DFT results

vdW-DF-cx run on Li2HCl3 in R-3m finished: net spin moment = 0.00 Bohr magnetons per atom
DFT-r2SCAN run on ZrCuSiAs-type LaZnAsO finished: net spin moment = 0.00 Bohr magnetons per atom
r2SCAN+rVV10 run on copper manganite (CuMn₂O₄) in Imma, No. 74 finished: net spin moment = 1.00 Bohr magnetons per atom
rev-vdW-DF2 run on LaRuSi3 in I4mm finished: net spin moment = 0.00 Bohr magnetons per atom
DFT-PBEsol run on Li1 Mg3 in Fm3̄m, No. 225 finished: net spin moment = 0.00 Bohr magnetons per atom
DFT-r2SCAN run on YCd3 in Cmcm finished: net spin moment = 0.00 Bohr magnetons per atom
r2SCAN+rVV10 run on I1 La1 Sn1 in R3̄m, No. 166 finished: net spin moment = 0.00 Bohr magnetons per atom
DFT-r2SCAN run on Ga1 Hg8 Lu1 in R3̄m, No. 166 finished: net spin moment = 0.00 Bohr magnetons per atom
DFT-r2SCAN run on orthorhombic strontium plumbate in Pnma, No. 62 finished: net spin moment = 0.00 Bohr magnetons per atom
DFT-HSE06 run on Br1 Hg1 Li1 Se1 in Pmm2, No. 25 finished: net spin moment = 0.00 Bohr magnetons per atom
DFT-PBEsol run on Nb2N3 in Pnma finished: net spin moment = 0.00 Bohr magnetons per atom
DFT-PBE run on H1 P1 Sr1 Zn1 in P4/nmm, No. 129 finished: net spin moment = 0.00 Bohr magnetons per atom
rev-vdW-DF2 run on Bi1 K2 Mg2 Sb1 in P4/nmm, No. 129 finished: net spin moment = 0.00 Bohr magnetons per atom
DFT-r2SCAN run on Cs5 Fe4 S9 in C2/m, No. 12 finished: net spin moment = 0.06 Bohr magnetons per atom
r2SCAN+U run on Li6V9O8(PO4)4 in P-3m1 (remark: the magnetic order is undecided) finished: net spin moment = 0.16 Bohr magnetons per atom
DFT-r2SCAN run on chromium(III) telluride (Cr₂Te₃) in Ia3̄, No. 206 finished: net spin moment = 1.20 Bohr magnetons per atom; vs experimental value: CrTe1.5 (alloy, P-31c): saturation moment per atom = 0.72 μB (5 K, magnetisation isotherm)
r2SCAN+rVV10 run on I1 Te1 Y1 in Pmmn, No. 59 finished: net spin moment = 0.00 Bohr magnetons per atom
r2SCAN+rVV10 run on TlV2Cl5 in P21/m finished: net spin moment = 0.00 Bohr magnetons per atom
r2SCAN+rVV10 run on Li2 Pd1 Te1 in F4̄3m, No. 216 finished: net spin moment = 0.00 Bohr magnetons per atom
r2SCAN+rVV10 run on Ag1 Au1 I6 Rb2 in P2₁/c, No. 14 finished: net spin moment = 0.00 Bohr magnetons per atom
r2SCAN+D4 run on Mo2 Se6 W1 in P3m1, No. 156 finished: net spin moment = 0.00 Bohr magnetons per atom
r2SCAN+U run on La1 Na1 Ni1 O6 Ru1 in R3, No. 146 (remark: the magnetic order is undecided) finished: net spin moment = 0.00 Bohr magnetons per atom
DFT-r2SCAN run on N3 Nb1 Th1 in R3m, No. 160 finished: net spin moment = 0.00 Bohr magnetons per atom
DFT-PBE run on bismuth orthosilicate (Bi₄Si₃O₁₂) in I4̄3m, No. 217 finished: net spin moment = 0.00 Bohr magnetons per atom